Task: estimate the DFT (r2SCAN) result for huntite-type TmAl3(BO3)4 (remark: without LO-TO splitting).
Answer: highest zone-center phonon frequency 1349 cm-1

Task: estimate the PET-OMat-S (machine-learned potential) result for In_Cd (site 2 of 4) in ordered CdSe0.75Te0.25 [#156] (1 in 16).
Answer: substitution energy 0.33 eV

Task: estimate the MACE-MPA-0+D3(BJ) (machine-learned potential) result for an atomically thin sheet of Pt1 S2 Se2 Sn1 [#6] (3 layers).
Answer: cleavage energy 0.51 J/m2

Task: estimate the hybrid DFT (HSE06) result for Cl3 Tl1 [#63].
Answer: calculated band gap 2.72 eV

Q: What does DFT (r2SCAN) give for LuMg2In [P4/mmm] (no spin)?
A: The density is 6.05 g/cm³, the cohesive energy is 2.82 eV/atom and the states at Fermi level is 0.48 per eV per atom.

Q: What does r²SCAN give for GaSb grown in a hydrogen ambient (10^−1 bar, 600 °C, anion share 0.5) with Mg at a doping level of 10^19 cm⁻³ and given a post-growth anneal at 450 °C?
A: The log10 of the holes per cm³ is 19.04, the log10 of the solubility per cm³ is 19.83 and the supersaturation is -0.266 eV.

Task: estimate the DFT-PBEsol result for SiGe [Imm2] (remark: without LO-TO splitting).
Answer: highest zone-center phonon frequency 457 cm-1
Experimentally, Si0.5Ge0.5 (diamond-type random alloy, Fd-3m) has a highest zone-centre phonon of 490 cm⁻¹ (film, 300 K, Raman scattering).

Task: estimate the DFT (LDA) result for A15 Ta3Au.
Answer: volume 16.8 Å³/atom
In experiments on it, the volume is 17.78 Å³/atom (diffraction).